Compound	Space group	Case	Method	Theoretical minimum direct band gap [eV]	experiment
Sn2S3Se	C2/m	sheet, 1 layer	rev-vdW-DF2	0.911	-
BN	P-6m2, hexagonal	-	LDA	4.360	BN (hexagonal layered, P63/mmc): smallest direct gap 6.36 eV (film, 300 K, photocurrent excitation spectroscopy)
zinc-blende ZnSe	F-43m	-2% biaxial strain in the (001) plane	GW (G₀W₀@PBE)	2.401	unstrained ZnSe (zincblende, F-43m): band gap 2.7 eV (298 K)
CaO	-	-	LDA	3.805	smallest direct gap 6.88 eV (NaCl type, single crystal, 2 K, direct gap at X point)
half-Heusler ZrNiSn	F-43m	-	PBEsol0	1.841	smallest direct gap 1.0 eV (half-Heusler, single crystal, optical reflectivity with Kramers-Kronig analysis)
Pb2ZrTiO6	I4mm, tetragonal	+2% biaxial strain in the (100) plane	HSEsol	3.638	-
In2Ga2AlP5(010)	Cm, monoclinic	7.9 Å film	B3LYP	2.740	-
tetragonal PbTiO3	P4mm	-2.4% biaxial strain in the (001) plane, other dimensions held	HSE06	3.776	-
cubic Na2S	-	-3% biaxial strain in the (110) plane	LDA	2.491	-
CdZnSe2	P3m1, trigonal	-3% uniaxial strain along [1-100], other dimensions held	GLLB-SC	1.569	unstrained CdZnSe2 (alloy, F-43m): band gap 2.1 eV (experimental value quoted from Adachi's 2009 compilation)
ScAl2N3	P3m1	on the lattice of GaAl2N3	GW (G₀W₀@PBE)	4.159	-
Al2BAs3	P3m1, trigonal	-	PBEsol	0.384	-